With r2SCAN, we obtain for monoclinic ZrO2 in P21/c a minimum optical phonon frequency ω_min at the Γ point (imaginary modes negative) of 103.0 cm^-1, a mean linear expansion coefficient α at 300 K of 5.696 10⁻⁶/K, a thermodynamic Grüneisen parameter γth at 300 K of 1.147, a CP(T = 300 K) of 56.61 J/(mol K) and a 298.15 K entropy of 49.62 J/(mol K). As measured, ZrO2 (P21/c) has a linear thermal expansion coefficient of 7.56 10⁻⁶/K (monoclinic), a heat capacity of 56.1 J/(mol K) (baddeleyite, 298 K) and a standard entropy of 50.4 J/(mol K) (298.15 K, evaluated compilation).

Calculations on Ba2OTe in P4/nmm, tetragonal with PET-OMAD-S (machine-learned potential) yield a minimum optical phonon frequency ω_min at the Γ point (imaginary modes negative) of 36.03 cm^-1, a mean linear expansion coefficient α at 300 K of 16.31 10⁻⁶/K, a CTE perpendicular to c at 300 K of 18.41 10⁻⁶/K, a linear expansion coefficient α∥c at 300 K of 12.12 10⁻⁶/K, a thermodynamic Grüneisen parameter γth at 300 K of 1.450 and a CP(T = 300 K) of 97.08 J/(mol K).

Calculations on TaB2 in R-3m, rhombohedral with PBEsol yield a minimum optical phonon frequency ω_min at the Γ point (imaginary modes negative) of 340.0 cm^-1, a mean linear expansion coefficient α at 300 K of 4.353 10⁻⁶/K, a CTE perpendicular to c at 300 K of 4.441 10⁻⁶/K, a linear expansion coefficient α∥c at 300 K of 4.175 10⁻⁶/K, a thermodynamic Grüneisen parameter γth at 300 K of 1.210 and a CP(T = 300 K) of 53.04 J/(mol K). Experiment gives TaB2 (P6/mmm) a linear thermal expansion coefficient of 8.2 10⁻⁶/K (300 to 1300 K), a linear thermal expansion coefficient of 5.85 10⁻⁶/K (polycrystal, in the basal plane, 298 to 1023 K, high-temperature X-ray diffraction), a linear thermal expansion coefficient of 7.14 10⁻⁶/K (along c, 300 to 1000 K, X-ray diffraction) and a heat capacity of 48.12 J/(mol K) (298.15 K).

Calculations on BeCd2S2Se in Imm2 with PBEsol yield a minimum optical phonon frequency ω_min at the Γ point (imaginary modes negative) of 43.17 cm^-1, a mean linear expansion coefficient α at 300 K of 4.719 10⁻⁶/K, a thermodynamic Grüneisen parameter γth at 300 K of 0.550, a CP(T = 300 K) of 134.34 J/(mol K) and a 298.15 K entropy of 192.96 J/(mol K).

Calculations on fluorite-type BaF2 (CaF2-type starting structure) with PBEsol yield a minimum optical phonon frequency ω_min at the Γ point (imaginary modes negative) of 182.1 cm^-1, a mean linear expansion coefficient α at 300 K of 18.08 10⁻⁶/K, a thermodynamic Grüneisen parameter γth at 300 K of 1.696, a CP(T = 300 K) of 71.64 J/(mol K) and a 298.15 K entropy of 95.43 J/(mol K). Experimentally, BaF2 (Fm-3m) has a Grüneisen parameter of 1.61 (from thermal expansion, bulk modulus and specific heat, thermoelastic data), a heat capacity of 71.2 J/(mol K) (298 K) and a standard entropy of 96.4 J/(mol K) (298 K).

Calculations on hcp In with PBEsol yield a minimum optical phonon frequency ω_min at the Γ point (imaginary modes negative) of 24.49 cm^-1, a mean linear expansion coefficient α at 300 K of 28.38 10⁻⁶/K, a thermodynamic Grüneisen parameter γth at 300 K of 2.279, a CP(T = 300 K) of 26.50 J/(mol K) and a 298.15 K entropy of 58.45 J/(mol K). In the lab, In (I4/mmm) shows a Grüneisen parameter of 2.24. In the lab, In (face-centred tetragonal, I4/mmm) shows a heat capacity of 27.9 J/(mol K). In the lab, In (tetragonal, I4/mmm) shows a linear thermal expansion coefficient of 33 10⁻⁶/K and a standard entropy of 58 J/(mol K).

With LDA, we obtain for RuAl2 in Fddd a minimum optical phonon frequency ω_min at the Γ point (imaginary modes negative) of 135.5 cm^-1, a mean linear expansion coefficient α at 300 K of 7.881 10⁻⁶/K, a thermodynamic Grüneisen parameter γth at 300 K of 1.683, a CP(T = 300 K) of 64.77 J/(mol K) and a 298.15 K entropy of 64.44 J/(mol K). In experiments on RuAl2 (Fddd), the heat capacity is 62.01 J/(mol K) (orthorhombic TiSi2 type, ceramic, 300 K, laser flash).

Calculations on Ga3NPAs in Imm2, orthorhombic with PET-OMAD-S (machine-learned potential) yield a minimum optical phonon frequency ω_min at the Γ point (imaginary modes negative) of 75.77 cm^-1, a mean linear expansion coefficient α at 300 K of 6.170 10⁻⁶/K, a thermodynamic Grüneisen parameter γth at 300 K of 0.851, a CP(T = 300 K) of 130.98 J/(mol K) and a 298.15 K entropy of 162.36 J/(mol K).